Measured properties

## HfTl2PbSe4 (C2/c, Z = 4, 296 K, diffraction)
Measured results
unit cell volume: 890.2 Å³

## H5C4N3 (C2/c, Z = 4, 298 K, diffraction)
Measured results
unit cell volume: 459.9 Å³

## KLuMo2O8 (Pbcn, Z = 4, 100 K, diffraction)
Measured results
unit cell volume: 717.6 Å³

## KUH3SO8 (P21/c, Z = 4, diffraction)
Measured results
unit cell volume: 687.7 Å³

## PrPdP (Ni2In type, P63/mmc, Z = 2)
Measured results
unit cell volume: 119.9 Å³

## AgIn2 (CuAl2 type, I4/mcm, 12 atoms per cell)
Measured results
unit cell volume: 266 Å³

## RbCa2NaNb4O13 (P4/mmm, Z = 1)
Measured results
unit cell volume: 283 Å³

## KI (NaCl structure, Fm-3m, 8 atoms per cell, x-ray diffraction)
Measured results
unit cell volume: 350.7 Å³